First-principles data

At the r2SCAN shifted to the HSE06 gap level, ZnGeN2 in I-42d, #122 shows an onset of direct absorption at 1 per μm of 3.09 eV, a theoretical onset above band gap of 0.08 eV, an onset of direct absorption at 10 per μm of 4.14 eV, a direct absorption at 589 nm of 0.00 per μm and an efficiency of an ideal solar cell 0.5 μm thick by direct absorption of 3.7 %.
According to B3LYP, ordered In0.75Al0.25P in I-42m, #121 has a theoretical band gap of 2.38 eV. Experimentally, In0.75Al0.25P (alloy, P63mc) has a band gap of 2.05 eV (nanostructure, 300 K, cathodoluminescence).
According to r2SCAN+U, SrMnIrO6 in P312 has a volume of 13.3 Å³/atom.
At the r²SCAN level, LiBaB3S6 in Cc, #9 shows an elastic constant (C11) of 57.7 GPa, an elastic constant (C12) of 19.1 GPa, an elastic constant (C13) of 15.0 GPa, an elastic constant (C22) of 55.3 GPa, an elastic constant (C23) of 13.2 GPa and an elastic constant (C33) of 22.0 GPa.
According to first-order quasi-harmonic phonons in HSE06 (with r2SCAN's k-mesh correction), ZnTeO4 in P2/c, #13 has a volume at 300 K with vibrations by HSE06 of 11.38 Å³ per atom and a share of the positive part of the expansion at 300 K that modes with a negative Grüneisen parameter cancel, by HSE06 of 0.00 %.
According to r²SCAN, Ti3Ni2Rh in P2/m has an absorption of a small sphere in water (400 to 700 nm) of 11 μm²/μm³ and an absorption of a small sphere in water (700 to 1350 nm) of 5.4 μm²/μm³.
At the r²SCAN level, Hf3Ni4Sb4 in I-42m shows an electronic permittivity of 17.4, an ionic permittivity of 3.60, a refractive index of 4.18, a birefringence of 0.042, a reflectance below the gap of 0.377 and an electronic polarisability of 43.9 Å³ per formula unit.
According to r2SCAN+SOC, CdSbS2Br in C2/m, #12 has a undoped Seebeck coefficient with scattering by density of states (900 K) of -958 μV/K.